SCAN run on Ba4Ru3O10 (Cmce, no. 64) finished: spin moment of Ru = 1.08 μB; vs experiment: ordered moment 1 μB (for Ru, neutron powder diffraction)